HISS gives the (10-10) surface of ScPdP (space group P-62m) (22.6 Å film) a calculated bandgap of 0.0 eV. HSE06 gives C4H6FeO6 (space group P2_12_12_1) a calculated bandgap of 3.7 eV. r²SCAN predicts that a (110)-oriented surface of intermetallic Fe2Pd3Au (space group P4/mmm) (thickness t = 5.8 Å) has a calculated bandgap of 0.0 eV. HSE06 predicts that AgHgCdInS4 (space group Pc) has a calculated bandgap of 1.4 eV. HSE06 gives the rubidium indium bromide Rb4InBr5 (space group I4) a calculated bandgap of 3.9 eV. r²SCAN gives Ti3Rh2Si3 (space group Cmcm) a calculated bandgap of 0.0 eV. PBEsol0 predicts that sodalite-type Sr4Al6O12Te has a calculated bandgap of 4.4 eV. HSE06 gives the barium lanthanum selenide BaLa5Se8 (space group I-4) (constrained to the BaLa5S8 lattice) a calculated bandgap of 0.0 eV. evGW0@r2SCAN predicts that In3AlAs2Sb2 (space group Pmm2) has a calculated bandgap of 0.6 eV. r²SCAN gives the barium silicide Ba2Si (space group Pnma) a calculated bandgap of 0.2 eV. PBEsol+DMFT predicts that the magnesium manganese tin bromide Mg3MnSn2Br18 (space group P-1) has a calculated bandgap of 0.9 eV. r²SCAN gives intermetallic MgZrCu3 (space group Cmcm) a calculated bandgap of 0.0 eV. HSE06 gives Co10Ge3O16 (space group R-3m) a calculated bandgap of 3.2 eV. GW (G₀W₀@r2SCAN) gives Mg2WO5 (space group Cmcm) (start: r²SCAN) a calculated bandgap of 4.7 eV. When Lu2O3 (Ia-3) is measured, the band gap is 5.5 eV. vdW-DF2 predicts that Lu2O3 (space group Ia-3) has a calculated bandgap of 3.5 eV. Measurements on V2O5 (Pmmn) find an optical gap of 2.31 eV (powder, diffuse reflectance). HSE06 predicts that V2O5 (space group P4/n) has a calculated bandgap of 2.6 eV. Experiment gives SrHfO3 (Pm-3m) a band gap of 6.1 eV (cubic perovskite). PBE0 predicts that cubic SrHfO3 (space group Pm-3m) has a calculated bandgap of 6.1 eV. HSE06 predicts that Sr6P2NSe (space group P2_1/c) has a calculated bandgap of 0.0 eV. r²SCAN gives the zinc aluminum chromium nitride Zn3AlCrN4 (space group P2/m) a calculated bandgap of 1.8 eV. HSE06 gives the sodium lanthanum technetium nitride Na2LaTcN4 (space group Pmn2_1) a calculated bandgap of 3.0 eV. r2SCAN+rVV10 predicts that wurtzite MgS (space group P63mc) has a calculated bandgap of 4.1 eV. GW (G₀W₀@r2SCAN) gives Ti3GeO8 (space group C222) a calculated bandgap of 4.2 eV. As measured, Cs2Hg3S4 (Ibam) has a band gap of 2.8 eV. r2SCAN+rVV10, corrected for spin-orbit coupling gives Cs2Hg3S4 (space group Ibam) a calculated bandgap of 2.2 eV. HSE06 gives V2(PO4)(P2O7) (space group P-1) a calculated bandgap of 1.4 eV.